DFT results

tetragonal Ru₂MnAl in P4/mmm
functional: DFT-r2SCAN
maximum sphere-projected spin moment: 3.32 μB

orthorhombic Sr₂YFe₂AlO₇ in Ima2
functional: r2SCAN+U
maximum sphere-projected spin moment: 3.28 μB
average spin splitting in the highest 1 eV of occupied states: 0.009 eV
avg. spin splitting (CBM to CBM + 1 eV): 0.004 eV

orthorhombic Ti₂In in Cmcm
functional: DFT-r2SCAN
maximum sphere-projected spin moment: 0.97 μB

orthorhombic Sr₂UN₃ in Fddd
functional: DFT-r2SCAN
maximum sphere-projected spin moment: 0.95 μB
energy by which the best altermagnetic configuration is favored over the best non-altermagnetic one: -9.4 meV per magnetic atom

orthorhombic Cs₂KPuO₅ in Immm
functional: r2SCAN+U
maximum sphere-projected spin moment: 1.15 μB

Sr8Fe3N8 in C2/m
functional: DFT-r2SCAN
maximum sphere-projected spin moment: 2.56 μB

Tl4Ce3MnS8 in R-3m
functional: r2SCAN+rVV10
maximum sphere-projected spin moment: 4.44 μB

tetragonal La₂CoAgC in P4/mmm
functional: DFT-r2SCAN
maximum sphere-projected spin moment: 1.12 μB

CsRu(PO4)2 in P-3
functional: DFT-r2SCAN
maximum sphere-projected spin moment: 1.49 μB

hexagonal CsMnF3 in P63/mmc
functional: r2SCAN+U
maximum sphere-projected spin moment: 4.29 μB
average spin splitting in the highest 1 eV of occupied states: 0.000 eV
avg. spin splitting (CBM to CBM + 1 eV): 0.005 eV
energy by which the best altermagnetic configuration is favored over the best non-altermagnetic one: 1.4 meV per magnetic atom
observed: CsMnF3 (Pm-3m): ordered moment = 4.77 μB (for Mn, 10 K, neutron powder diffraction)

rhombohedral TlOsF₆ in R-3m
functional: DFT-r2SCAN
maximum sphere-projected spin moment: 1.41 μB

GdB6 in Pm-3m
functional: DFT-r2SCAN
maximum sphere-projected spin moment: 6.97 μB
observed: ordered moment = 6.9 μB (for Gd, neutron diffraction)

rhombohedral SrCr₆S₈ in R-3
functional: DFT-r2SCAN
maximum sphere-projected spin moment: 2.88 μB

cubic Hf₂Mn in Fd-3m
functional: DFT-r2SCAN
maximum sphere-projected spin moment: 3.04 μB
energy by which the best altermagnetic configuration is favored over the best non-altermagnetic one: -40 meV per magnetic atom

tetragonal BaLaCrO₄ in I4mm
functional: r2SCAN+U
maximum sphere-projected spin moment: 2.37 μB